{"compound": "Li2ZnSiSe2Te2", "space_group": "C2", "method": "r2SCAN meta-GGA", "volume per atom [Å^3/atom]": 25.4}
{"compound": "MoPd3Zn2", "space_group": "P4/mmm", "method": "DFT-LDA", "DOS near EF (about ±0.2 eV) [states/eV per atom]": 0.501}
{"compound": "Ni4Ti2HfAs4", "space_group": "Pm", "system": "p-type carriers", "method": "HSE06 with spin–orbit coupling", "Seebeck coefficient at 900 K and a carrier concentration of 1e+18 cm⁻³ [uV/K]": 2, "Seebeck coefficient at 900 K and a carrier concentration of 1e+19 cm⁻³ [uV/K]": 2, "Seebeck coefficient at 900 K and a carrier concentration of 1e+20 cm⁻³ [uV/K]": 7, "Seebeck coefficient at 900 K and a carrier concentration of 1e+21 cm⁻³ [uV/K]": 33}
{"compound": "Ba4SiI4", "space_group": "C2/m", "method": "r2SCAN+rVV10 shifted to the HSE06 gap", "calculated energy difference ΔE (absorption onset minus band gap) [eV]": 0.07, "E_onset (direct absorption, α = 10/μm) [eV]": 1.51, "absorption coefficient at 589 nm from direct transitions [per μm]": 14, "photovoltaic efficiency limit of a 0.5 μm film from direct optical transitions [%]": 23.9}
{"compound": "Im-3 IrAs3(110) on P212121 BaSiO3(001)", "method": "r2SCAN+rVV10", "W_sep [J m⁻²]": 0.64, "minimum distance across the interface d_min [Å]": 2.03, "interface dipole [eV]": 1.73}
{"compound": "RbErS2", "space_group": "R-3m", "experiment": "volume 26.67 Å³/atom (293 K, diffraction)", "method": "DFT (PBEsol)", "volume per atom [Å^3/atom]": 26.1}
{"compound": "Ni3Au2Ga2", "space_group": "R-3m", "method": "r2SCAN meta-GGA", "ħω_p (intraband, unscreened) [eV]": 5.81, "smallest principal Drude plasma energy ħω_p [eV]": 5.51, "lowest-energy plasmon [eV]": 13.20, "−ε′/ε″ (633 nm)": 0.53, "solar absorptance of an opaque sample [%]": 36, "visible light transmission (VLT) through a 10 nm film [%]": 37}
{"compound": "Ga2Mg5Ba(100) slab", "space_group": "Immm", "system": "film thickness 11.2 Å", "method": "HSE06 hybrid DFT", "DOS near EF (about ±0.2 eV) [states/eV per atom]": 0.403}